Simulation summary

CoB (space group Pnma, orthorhombic), dilute-limit Ge incorporation by r²SCAN → heat of solution of germanium on the cobalt sublattice 3.54 eV, solution energy of Ge on the Co site at saturation 3.56 eV, volume change per Ge atom substituting for Co 5.4 Å3
Nd₂B₆O₁₀(OH)₄·H₂O (space group C2/c, monoclinic) by r²SCAN+rVV10 shifted to the HSE06 gap → n(0) 1.66, ion-clamped dielectric constant 2.74, real refractive index (589 nm) 1.67, birefringence in the long-wavelength limit 0.026, birefringence value (Δn) at λ = 589 nm 0.027, Abbe number 75
CsKSe (space group C2/m, monoclinic), keeping the CsTlSe lattice by HSE → calculated lowest direct band-gap energy E_dir 2.245 eV
Cu₂WO₄ (space group P1̄, triclinic), Cu interstitial by DD-RSH-CAM → (1+/0) thermodynamic transition level above the valence band edge 2.19 eV, donor ionization energy (1+/0) 1.05 eV
Ti₂MoC₃ (space group Pnma, orthorhombic) by GGA-PBEsol → frequency of the lowest Γ-point optical mode (negative values denote imaginary frequencies) 131.4 1/cm
Hf₅TaFe₄ (space group P4/mmm, tetragonal) by r²SCAN → calculated band-gap energy 0.00 eV
CaCN2 (space group R-3m), holes by HSE06 with spin–orbit coupling → maximum PF/τ at room temperature 10 ×10¹⁰ W/(m K² s), maximum PF/τ at 600 K 29 ×10¹⁰ W/(m K² s), maximum PF/τ at 900 K 51 ×10¹⁰ W/(m K² s)
VCoB3 (space group Cmcm), (010) surface, ending in Co over B by r²SCAN → electron work function 5.08 eV
ErBiTe₃ (space group R3m, rhombohedral) by HSE (remark: 4f levels left out) → calculated minimum direct energy gap 1.43 eV
Cu₃PtO₆ (space group R3, rhombohedral), T/K = 300 by r²SCAN → median phonon mean free path for heat conduction 41 nm, median speed of heat-carrying phonons 3.1 km s⁻¹, τ_median of heat-conducting phonons 12 ps
β-Pb₃(PO₄)₂ by r²SCAN+rVV10 → mean atomic volume 13.3 Å³/atom; vs expt.: Pb3(PO4)2 (C2/c): volume = 15.05 Å³/atom (diffraction)
PbMn2Cl6 (space group P-31m), +2% uniaxial strain along [0001] by r²SCAN+SOC → largest atomic spin magnetic moment 4.501 Bohr magnetons, magnitude of the largest atomic orbital magnetic moment 0.006 Bohr magnetons
BaIn2Te2Se2 (space group Cccm) by HSE06 with spin-orbit coupling → calculated band-gap energy 2.14 eV
Na4SnO4 (space group P-1) by r²SCAN → average Bader charge of Na 0.86 e, average Bader charge of Sn 2.24 e, average Bader charge of O -1.42 e
NaHg₂O₂I (space group P6₂22, hexagonal) by r²SCAN → F_vib(50 K) 36 meV/atom, F_vib(100 K) 29 meV/atom, F_vib(200 K) 4 meV/atom, F_vib(298 K) -30 meV/atom, F_vib(600 K) -177 meV/atom, F_vib(1000 K) -430 meV/atom
Cs₅AgBr₄ (space group I4/mmm, tetragonal), (110) facet, 10.8 Å thick by HSE → conduction band minimum below the vacuum level 1.38 eV
Ni4Pt (space group I4/m) by r²SCAN → calculated band-gap energy 0.00 eV
MgAl₂S₄ (space group R3̄m, rhombohedral) by r²SCAN+rVV10 (remark: doubtful: it includes the strain energy of another functional's geometry) → E_f -1.43 eV per atom
AgAl₃As₂Te₂ (space group P4̄m2, tetragonal), hole carriers by r²SCAN with spin–orbit coupling (remark: The undoped crystal's own electrons and holes change the coefficient by 10 μV/K or more up to 10¹⁸ per cm³ at 900 K, and the second set's often at heavier doping and lower temperature too. Those values hang on the gap, and on giving electrons and holes the same relaxation time. r2SCAN usually makes a gap too narrow. HSE06 gives these bands a gap of 1.46 eV) → thermoelectric power (TEP) at room temperature with doping of 1e+18 per cubic centimetre 655 μV/K, thermoelectric power (TEP) at room temperature with doping of 1e+19 per cubic centimetre 458 μV/K, thermoelectric power (TEP) at room temperature with doping of 1e+20 per cubic centimetre 263 μV/K, thermoelectric power (TEP) at room temperature with doping of 1e+21 per cubic centimetre 79 μV/K
C₁₆H₁₆N₄O₄ (space group P1̄, triclinic) by r²SCAN+rVV10 → occupation n_2p per N atom 4.0, centre of gravity of the occupied N 2p states with respect to the top of the valence band -5.21 eV
WNbSe₂S₂ (space group P6̄m2, hexagonal), superlattice with 2/2 periodicity by GFN1-xTB (tight binding) (remark: doubtful: it relaxed to a cell whose proportions differ from the given one's by over 8%) → calculated band-gap energy 0.00 eV
Sr₃Ni₄Al₂ (space group C2/m, monoclinic) by r²SCAN → occupation n_3d per Ni atom 9.0, DOS-weighted average of E − EF over occupied Ni 3d states -1.61 eV, occupation n_3p per Al atom 2.8, DOS-weighted average of E − EF over occupied Al 3p states -2.50 eV
MgB₂C₂ (space group Cmce, orthorhombic), N at the C position, at (0.25, 0.43, 0.25) on a 8e lattice site by HSE (remark: further charges may be stable) → donor ionization energy (1+/0) 0.05 eV
BiSbTe3 (space group P2/m), Te vacancy, site 2n at 0.28 0.5 0.36, in the growth that favours it most by r²SCAN+rVV10 with HSE06 band edges (remark: further charges may be stable) → defect formation energy E^f for a mid-gap Fermi level 1.45 eV
TaW₄Mo (space group P2₁/m, monoclinic) by EAM (force field) → compression modulus 276 GPa
Fe3Ge (space group Fm-3m) by r²SCAN → small-sphere absorption in water over the 400–700 nm range 17 μm²/μm³, small-sphere absorption in water over the 700–1350 nm range 6.4 μm²/μm³
YSAt (space group P2₁/m, monoclinic) by r²SCAN → frequency of the lowest Γ-point optical mode (negative values denote imaginary frequencies) 41.70 1/cm, average high-frequency dielectric constant 4.462, n_avg (long-wavelength limit, mean over directions) 2.112
NaHoSe₂ (space group R3̄m, rhombohedral) by r²SCAN+rVV10 → conduction-band effective mass 0.49 m0
K₂MgSnS₄ (space group I4̄, tetragonal) by r²SCAN+rVV10 → DOS effective mass md* of the conduction band 0.45 m0, NC (300 K) 7.5e+18 cm^-3, CB1–CB2 separation 1.74 eV, valence-band hole effective mass 1.2 m0, hole DOS effective mass 1.2 m0, valence band effective density of states Nv at room temperature 3.4e+19 cm^-3
BaGa2Si2O8 (space group C2/c) by r²SCAN → ion-clamped dielectric constant 2.70, lattice contribution to the static dielectric constant 5.23, real part of the refractive index 1.64, n_max − n_min 0.016, R (below Eg) 0.059, αe 16.6 Å³ per formula unit
BaSrTe2 (space group P4/mmm), +2% uniaxial strain along [001] by r²SCAN → mean atomic volume 41.7 Å³/atom
α-MnMoO₄ by rVV10 (remark: in its own antiferromagnetic order) → total magnetic moment per atom 0.00 Bohr magnetons per atom